compound; symmetry; method; theoretical band gap [eV]; expt.
LiSnN; R3m, No. 160; HSE06 hybrid DFT; 1.81; -
Cu3SbSe4; I-42m, No. 121; HSE06 hybrid DFT; 0.28; band gap 0.31 eV